crystal & symmetry & system & method & remark & result & measured \\
\hline
germanium diarsenide (GeAs$_2$) & Pa-3, #205 & - & PET-OMAD-S (machine-learned potential) & without LO-TO splitting & top zone-centre optical mode 242 cm^-1 & - \\
dimanganese silicate (Mn$_2$SiO$_4$) & Pnma, #62 & - & vdW-DF2 & - & aggregate shear modulus 31.1 GPa; tensile modulus (isotropic) 85.1 GPa; isotropic Poisson's ratio 0.370; elastic stiffness c11 139 GPa; elastic stiffness c12 79.7 GPa; elastic stiffness c13 66.7 GPa & shear modulus 54.5 GPa (300 K, isotropic average), Poisson's ratio 0.32 (single crystal, 295 K, Brillouin spectroscopy) \\
NbZrC$_2$ & R-3m, #166 & - & G₀W₀@r2SCAN & - & G0W0 band narrowing at the Fermi level (r2SCAN starting point) -1 %; occupied quasiparticle bandwidth from one-shot GW on r2SCAN 6.75 eV; G0W0 quasiparticle weight at the Fermi level (r2SCAN starting point) 0.743 & - \\
lithium hexafluoroplumbate(IV) (Li$_2$PbF$_6$) & P-31m, #162 & - & r²SCAN & - & shear modulus 37 GPa; Young's modulus 93 GPa & - \\
La4FeSb2S10 & Pbcm & - & RPBE & - & a-axis length 15.327 Å; unit cell dimension b 7.773 Å; length of lattice vector c 13.414 Å & a = 15.066, b = 7.59, c = 13.341 Å (293 K, diffraction, on the paper's own axes) \\
Mn$_3$Ni$_2$O$_8$ & C2/m, #12 & - & r2SCAN+U & - & average Ni Bader charge 1.38 e; average Mn Bader charge 1.99 e; average O Bader charge -1.09 e & - \\
Ti$_2$ZrLuP$_2$ & I4mm, #107 & (001) plane strained biaxially by +0.75% & MACE-MPA-0 (machine-learned potential) & - & lowest optical-branch frequency at the BZ center (negative for an imaginary mode) 113.9 cm^-1 & - \\
tungsten mononitride (WN) & Pnma, #62 & - & r²SCAN & - & electronic density of states near the Fermi level (within about 0.4 eV) 0.383 states/eV per atom & - \\
monoclinic HfO2 & P21/c & Mg on Hf's site next to Zr on Hf's site & HSE & - & E$_{bind}$ (E$_F$ = E$_v$ + E$_g$/2, positive means attraction) 0.06 eV; E$_{bind}$ (n-type limit, E$_F$ = E$_c$, positive means attraction) -0.04 eV; E$_{bind}$ (neutral pair from neutral constituents, positive means attraction) 0.03 eV & - \\
Sn$_3$Zr$_5$Si & P6$_3$/mcm, #193 & - & r²SCAN & - & zirconium 4d density of states at the Fermi energy per eV per zirconium atom 0.77; tin 5s density of states at the Fermi energy per eV per tin atom 0.009; tin 5p density of states at the Fermi energy per eV per tin atom 0.12; silicon 3p density of states at the Fermi energy per eV per silicon atom 0.20 & - \\
In7GaSe5S3 & Pm & sheet, 2 layers & SevenNet-0+D3(BJ) (machine-learned potential) & - & energy of cleavage 0.28 J m-2 & - \\
Cu$_2$MgY$_2$ & P4/mbm, #127 & - & r²SCAN & - & shear modulus 12.6 GPa; Young's modulus 35.5 GPa; Poisson coefficient 0.41; density 5.07 g/cc; bulk modulus of elasticity 65.2 GPa; universal anisotropy index (5G_V/G$_R$ + K$_V$/K$_R$ − 6) 0.22 & - \\